First-principles data

Q: What does PET-OMAD-S (machine-learned potential) give for GaAl<sub>2</sub>BSb<sub>4</sub> (space group Pm, monoclinic)?
A: The frequency of the lowest Γ-point optical mode (negative values denote imaginary frequencies) is 51.74 cm-1.

Q: What does HSE06 give for Dy<sub>2</sub>Hf<sub>2</sub>Mo<sub>7</sub>O<sub>28</sub> (space group C2/c, monoclinic) (remark: 4f levels left out)?
A: The calculated smallest direct gap is 4.71 eV, the calculated E<sub>g</sub> (with SOC) is 4.67 eV and the calculated min. direct gap (incl. SOC) is 4.70 eV.

Q: What does r2SCAN give for Cs8Mg32Sb3As21 (space group P4mm)?
A: The V/N is 27.8 Å³/atom.

Task: estimate the r2SCAN result for La<sub>3</sub>Ir<sub>2</sub>Ga<sub>4</sub> (space group C2/m, monoclinic).
Answer: imaginary part of the dielectric constant due to interband transitions at 0.5 eV 66, imaginary part of the dielectric constant due to interband transitions at 0.75 eV 53, imaginary part of the dielectric constant due to interband transitions at 1 eV 43, imaginary part of the dielectric constant due to interband transitions at 1.25 eV 32, imaginary part of the dielectric constant due to interband transitions at 1.5 eV 25 and imaginary part of the dielectric constant due to interband transitions at 2 eV 13

Task: estimate the r2SCAN result for Hf<sub>3</sub>Ti<sub>3</sub>CoTe<sub>2</sub> (space group P-62m, hexagonal).
Answer: DOS at E<sub>F</sub> 0.63 per eV per atom

Task: estimate the r2SCAN+rVV10 result for trigonal Ge<sub>2</sub>As<sub>2</sub>Te<sub>5</sub>(0001) with a rhombohedral BaGeF<sub>6</sub>(11-20) overlayer.
Answer: ideal work of separation 0.22 J/m², shortest interfacial contact distance 3.05 angstrom and dipole potential step across the interface 0.10 eV

Q: What does r2SCAN give for layered perovskite distrontium ruthenate (space group I4/mmm, tetragonal)?
A: The V/N is 13.7 Å³/atom.
As measured, it has a volume of 13.64 Å³/atom (diffraction).

Q: What does r2SCAN give for Y<sub>3</sub>MgSc<sub>3</sub>S<sub>8</sub> (space group R-3m, rhombohedral) (remark: metallic, and in good metals electrons carry most of the heat)?
A: The bulk-to-shear modulus ratio is 1.57, the longitudinal elastic wave velocity (v<sub>l</sub>) is 6.67 km/s, the speed of sound (transverse waves) is 3.92 km/s, the average speed of sound is 4.34 km/s, the Debye temperature is 473 K and the amorphous limit of the lattice thermal conductivity is 1.1 W/(m·K).

Q: What does r2SCAN give for Ba2InIrO6 (space group C2/m)?
A: The d<sub>NN</sub>(Ir–O) is 1.96 angstrom, the d<sub>NN</sub>(In–O) is 2.10 angstrom and the d<sub>NN</sub>(Ba–O) is 2.66 angstrom.

Q: What does r2SCAN + spin-orbit coupling give for RbHgGaF<sub>6</sub> (space group P312, trigonal)?
A: The valence-band spin splitting is 16 meV, the spin-splitting parameter α of the valence band is 0.05 eV Å and the CB spin splitting is 0.00 meV.

Task: estimate the SCAN+rVV10 result for P<sub>S</sub> (site 2 of 3) in Cd<sub>3</sub>Zn<sub>2</sub>S<sub>5</sub> (space group C2, monoclinic) (20% P-doped).
Answer: calculated widest gap in the density of states around E<sub>F</sub> 1.675 eV and calculated occupied-unoccupied gap 0.000 eV

Task: estimate the r2SCAN result for ReP<sub>2</sub>O<sub>7</sub> (space group P2<sub>1</sub>, monoclinic).
Answer: d<sub>NN</sub>(P–O) 1.51 angstrom and d<sub>NN</sub>(Re–O) 2.00 angstrom

Q: What does HSE06 give for Sr<sub>2</sub>Ni<sub>2</sub>Ru<sub>2</sub>Si<sub>3</sub>Ge (space group C2, monoclinic) (under biaxial strain of -1.5% in the (001) plane)?
A: The average DOS within approximately ±0.2 eV of the Fermi level is 0.241 states/eV per atom, the E<sub>strain</sub> is 4.981 meV atom⁻¹ and the direction-averaged in-plane stress σ<sub>ip</sub> (positive for tension) is -3.191 GPa.

Q: What does r2SCAN give for 2H-YCuO<sub>2</sub> (space group P6<sub>3</sub>/mmc, hexagonal)?
A: The mass density is 5.00 g/cm³, the energy relative to competing phases is 20 meV atom⁻¹ and the cohesive energy is 6.02 eV per atom.

Q: What does r2SCAN with HSE06 band edges give for Sn<sub>Bi</sub> in SrBi<sub>2</sub>O<sub>6</sub> (space group P-31m, trigonal)?
A: The number of singly occupied orbitals in the +2 charge state is 1.

Task: estimate the r2SCAN result for LaPt<sub>2</sub>Zn<sub>5</sub> (space group Immm, orthorhombic).
Answer: La 5d partial density of states at the Fermi level per eV per La atom 0.77, La 4f partial density of states at the Fermi level per eV per La atom 0.11, Pt 5d partial density of states at the Fermi level per eV per Pt atom 0.20 and Zn 3d partial density of states at the Fermi level per eV per Zn atom 0.008

Q: What does r2SCAN give for RaSnF6 (space group No. 148) (at 12 gigapascals)?
A: The relative volume change is -15.90 %.

Q: What does mBJ give for ZnHgSe<sub>2</sub> (space group Cm, monoclinic)?
A: The electron effective mass m* is 0.12 mₑ.

Q: What does r2SCAN give for strontium metaantimonate (space group P6<sub>3</sub>/mcm, hexagonal) (evaluated at temperature T = 600 K)?
A: The median heat-carrier speed in the most thermally conductive direction is 2.3 km/s and the median heat-carrier lifetime in the most thermally conductive direction is 6.8 ps.

Q: What does r2SCAN+rVV10 give for hexagonal AgCoO<sub>2</sub>(0001) with a cubic ScAl<sub>3</sub>(111) overlayer?
A: The shortest interfacial contact distance is 2.53 angstrom and the dipole potential step across the interface is 0.43 eV.

Task: estimate the r2SCAN result for LiP (space group P212121).
Answer: effective hole mass parallel to b 0.37 mₑ, hole effective mass along c 0.73 mₑ and hole effective mass along a 0.86 mₑ

Task: estimate the HSE06 result for Ag<sub>i</sub> migration in β-gallium oxide (charge state +1) (remark: this method missed its lab check).
Answer: barrier height for migration in the [0 1 0] direction 0.08 eV

Task: estimate the vdW-DF-cx result for B2 NiTi (space group Pm-3m, cubic) (under 8 GPa).
Answer: average DOS within approximately ±0.2 eV of the Fermi level 1.340 states/eV per atom and mean carrier speed at the Fermi energy 3.542 10⁵ m/s

Task: estimate the r2SCAN result for Zr2Au3Al2 (space group C2/m).
Answer: plasma frequency ω<sub>p</sub> 2.69 eV, Fermi-surface rms average of v<sub>F</sub> 3.76 ×10⁵ m/s, resistivity–mean free path product (ρλ) 28.1 ×10⁻¹⁶ Ω m², lowest plasma frequency ω<sub>p</sub> 1.86 eV, maximum plasma energy ħω_p 3.54 eV and product of resistivity and electron mean free path along the most favourable axis 18.8 ×10⁻¹⁶ Ω m²